Q: What does self-consistent phonons (a learned potential corrected by r2SCAN, on DFT's structure as the potential relaxed it when warm) give for tetragonal BF4Na (I-42m, tetragonal) (temperature: 300)?
A: The lowest static frequency in the superlattice at 300 K by SCPH in a potential corrected to r2SCAN is 50 cm⁻¹, the static frequency of the softest mode that doubles the cell at 300 K by SCPH in a potential corrected to r2SCAN is 53 cm⁻¹, the static frequency of the lowest optical mode at Γ at 300 K by SCPH in a potential corrected to r2SCAN is 108 cm⁻¹, the static frequency of the lowest optical mode at Γ, if it's polar, at 300 K by SCPH in a potential corrected to r2SCAN is 108 cm⁻¹, the anharmonicity σ at 300 K by SCPH as relaxed by a learned potential corrected to r2SCAN is 0.29 and the volume at 300 K by SCPH in a potential corrected to r2SCAN is 12.02 Å³ per atom.
Experimentally, BF4Na (Cmcm) has a volume of 12.11 Å³/atom (diffraction).

Q: What does self-consistent phonons (a learned potential corrected by r2SCAN, on DFT's structure as the potential relaxed it when warm) give for monoclinic CuS2Sc (P21/m, monoclinic) (temperature: 300)?
A: The lowest static frequency in the superlattice at 300 K by SCPH in a potential corrected to r2SCAN is -29 cm⁻¹, the static frequency of the softest mode that doubles the cell at 300 K by SCPH in a potential corrected to r2SCAN is -21 cm⁻¹, the static frequency of the lowest optical mode at Γ at 300 K by SCPH in a potential corrected to r2SCAN is -29 cm⁻¹, the static frequency of the lowest optical mode at Γ, if it's polar, at 300 K by SCPH in a potential corrected to r2SCAN is -29 cm⁻¹, the anharmonicity σ, with zero-point motion, at 300 K by SCPH in a potential corrected to r2SCAN is 0.34 and the volume at 300 K by SCPH in a potential corrected to r2SCAN is 19.14 Å³ per atom.
As measured, CuS2Sc (P3m1) has a volume of 18.40 Å³/atom (diffraction).